Computed values

CsBH4 (F-43m) by LDA -> lowest zone-centre optic mode frequency (negative when imaginary) 178.6 1/cm, relative permittivity ε_r (electronic contribution, averaged over directions) 2.597, directionally averaged long-wavelength refractive index 1.611, n_e − n_o 0.000; vs measured: CsBH4 (Fm-3m): refractive index 1.498 (at 589 nm)
CsBrCl2 (R-3m) by LDA -> lowest zone-centre optic mode frequency (negative when imaginary) 70.42 1/cm
orthorhombic Pd2Nb (Immm) by r2SCAN -> resistivity ρ at 300 K 12.0 micro-ohm cm
triclinic C9H14Cl4 (P-1) by HSE06 -> theoretical lowest direct bandgap 6.00 eV, theoretical SOC-corrected band gap 5.98 eV
trigonal Zr2CN4 (P-3m1) by PBEsol -> lowest zone-centre optic mode frequency (negative when imaginary) 148.5 1/cm, relative permittivity ε_r (electronic contribution, averaged over directions) 7.054, isotropically averaged linear thermal expansion coefficient (TEC) at 300 K 6.268 10⁻⁶/K, in-plane (⊥ c) coefficient of linear thermal expansion at 300 K 6.353 10⁻⁶/K, α_c at 300 K 6.098 10⁻⁶/K, thermodynamic Grüneisen parameter γ_th at 300 K 1.393
cubic Co24Fe5 (I-43m) by r2SCAN (remark: metallic, and in good metals electrons carry most of the heat) -> ratio of bulk modulus to shear modulus 2.97, v_l 5.88 km/s, S-wave velocity V_S 2.84 km/s, Debye-averaged speed of sound 3.19 km/s, Θ_D 427 K, glass limit of κ_lat 1.3 W/m-K
monoclinic PtNi3Ca8 (Pm) by PET-MAD-S 1.6 (machine-learned potential) -> average volume per atom 29.5 Å³ per atom
trigonal Mo2Tl3KO8 (P-3m1) by r2SCAN -> V_zz(K) -3.16 ×10²¹ V/m², EFG asymmetry (K) 0.00, K quadrupolar coupling constant C_Q (absolute value) 4.61 MHz, highest K NQR frequency 2.31 MHz, V_zz(Mo) -1.42 ×10²¹ V/m², EFG asymmetry (Mo) 0.00
tetragonal Al4MgY5 (P4/mmm) by r2SCAN -> single-crystal elastic constant C11 82.4 GPa, single-crystal elastic constant C12 50.8 GPa, single-crystal elastic constant C13 50.4 GPa, single-crystal elastic constant C33 80.6 GPa, single-crystal elastic constant C44 67.9 GPa, single-crystal elastic constant C66 63.9 GPa
triclinic NbY3O7(210) surface (P-1), 2 O termination above O, O, 2 O and O by r2SCAN -> perpendicular relaxation of the outermost oxygen atoms away from the slab's central plane 0.08 Å
orthorhombic ZnMg5Sc6 (Cmmm) by r2SCAN -> Drude plasma energy ħΩ_p 3.30 eV, √⟨v_F²⟩ 3.10 ×10⁵ m/s, ρ_0λ product 15.4 ×10⁻¹⁶ Ω m², smallest principal plasma frequency 2.98 eV, ω_p,max 3.51 eV, ρλ product along the best axis 13.7 ×10⁻¹⁶ Ω m²
PdAuSn2 (P-3m1) by r2SCAN -> ε_2 at 0.5 eV excluding the intraband (Drude) term 39, ε_2 at 0.75 eV excluding the intraband (Drude) term 36, ε_2 at 1 eV excluding the intraband (Drude) term 38, ε_2 at 1.25 eV excluding the intraband (Drude) term 32, ε_2 at 1.5 eV excluding the intraband (Drude) term 29, ε_2 at 2 eV excluding the intraband (Drude) term 20
monoclinic RhBa6N2I3 (C2/m) by r2SCAN+rVV10 -> energy above the convex hull 0.0 meV/atom, cohesive energy of the solid 3.97 eV/atom, mass density 5.62 g/cm^3, spin-orbit-corrected formation energy per atom -1.199 eV/atom
GeP, sheet by LDA -> ionization potential 6.02 eV
orthorhombic ZnSrBaS3 (Pnma) by r2SCAN+rVV10 shifted to the HSE06 gap -> refractive index n along [100] at λ = 589 nm 2.32, refractive index n_b at 589 nm 2.33, refractive index n in the crystallographic c direction at λ = 589 nm 2.31
rhombohedral ZnPb3Se2Te2 (R3m) by HSE06 -> mass density 7.530 g/cm^3, ⟨d_NN⟩ 2.905 Å, length of lattice vector a 4.344 Å, cell length c 44.54 Å, mean bond length between the Zn site and its 6 nearest neighbours 2.961 Å
hexagonal InCuTi (P6_3/mmc) by PBEsol -> average volume per atom 16.2 Å³ per atom
orthorhombic VNiCuO4 (Cmcm) by HSE06 -> theoretical band gap E_g 2.73 eV
hexagonal HfMgTe2 (P6_3/mmc) by r2SCAN+rVV10 -> enthalpy of formation -0.78 eV/atom
orthorhombic NbPb2ScO6 (Amm2) by CAM-B3LYP -> theoretical band gap E_g 6.74 eV; vs measured: NbPb2ScO6 (alloy, Pm-3m): band gap 3.2 eV (optical absorption edge)
chalcopyrite AgAlSe2 (I-42d), interstitial H by r2SCAN with HSE06 band edges (remark: further charges may be stable) -> charge-state transition level (+/-) referenced to the VBM 1.41 eV, charge-state transition level (+/-) under the CBM 0.90 eV
tetragonal SiGe4C3 (I-42m), +4.5% isotropic strain within the (100) plane by r2SCAN -> E_strain 46.49 meV/atom, avg. in-plane stress (+ = tension) 11.08 GPa
monoclinic protactinium oxytribromide (C2/m) by r2SCAN+SOC -> undoped electrical conductivity over relaxation time at 900 K 0.00012 ×10¹⁸ per Ω m s
monoclinic PtZrSe2Te2 (Cm) by r2SCAN+D3(BJ) -> average volume per atom 25.7 Å³ per atom